formula, symmetry, case, functional, remark, γel [mJ/(mol K²)], lab value
NbNiAs, Pnma, "(1 0 0) face, film 9.4 angstroms in thickness", PBEsol+DMFT, -, 5.988, -
MgZr3Co2, P4/mmm, "(1 1 0) face, film 4.3 angstroms in thickness", PBEsol+DMFT, -, 16.758, -
RuPd2Au6, Immm, -, PBEsol+DMFT, -, 46.359, -
TiC, P63/mmc, pressure: 4 GPa, PBEsol+DMFT, -, 1.364, "TiC (B1 (NaCl type), Fm-3m) at ambient pressure: Sommerfeld coefficient 0.51 mJ/(mol K²)"
monoclinic VTe2, C2/m, "2D sheet, thickness of 2 layers", PBEsol+DMFT, -, 12.120, -
MgTi2O4, Fd-3m, +1% biaxial strain in the (110) plane, PBEsol+DMFT, -, 21.469, -
IrRhAl4, C2/m, -, PBEsol+DMFT, -, 3.036, -
HfMn2Co2Zn, Imm2, 1 + 1 superlattice, PBEsol+DMFT, not the ground state, 63.30, -
B2 CoGa, Pm-3m, +1.2% uniaxial strain along [001], PBEsol+DMFT, -, 4.468, -
NiSi2P3, Cm, -, PBEsol+DMFT, -, 5.364, -
YTi2, R-3m, on the lattice of YSc2, PBEsol+DMFT, -, 17.004, -
TiTaPtAl5, P4/mmm, -, PBEsol+DMFT, -, 19.400, -
CrIr3, Pm-3m, uniaxial strain ε = -0.75% along [111], PBEsol+DMFT, -, 17.480, -
Ba2Rh2Zn, Immm, -, PBEsol+DMFT, -, 4.470, -
Rh5Sn, Cmmm, -, PBEsol+DMFT, -, 21.246, -
Cr3Si, Pm-3n, -, PBEsol+DMFT, -, 8.112, -
HfV2SSe5, P3m1, on the lattice of HfZr2SSe5, PBEsol+DMFT, -, 118.08, -
CdPd5Zn2, I4/mmm, -, PBEsol+DMFT, -, 4.392, -
Ni2Cu7, Immm, -, PBEsol+DMFT, -, 18.441, -
PdTe2, P-3m1, -, PBEsol+DMFT, -, 3.447, "Sommerfeld coefficient 6 mJ/(mol K²) (from 0.4 to 3 K, from the normal state's heat capacity, on a single crystal)"
Zr2FeHg, P4/mmm, -, PBEsol+DMFT, -, 15.012, -
RuZrNbN2, R3m, -, PBEsol+DMFT, -, 7.805, -
MoP, Pnma, -, PBEsol+DMFT, -, 2.776, "MoP (P-6m2): Sommerfeld coefficient 2.38 mJ/(mol K²) (from the heat capacity, on a single crystal)"
MgYScCo2, I-4m2, -, PBEsol+DMFT, -, 8.595, -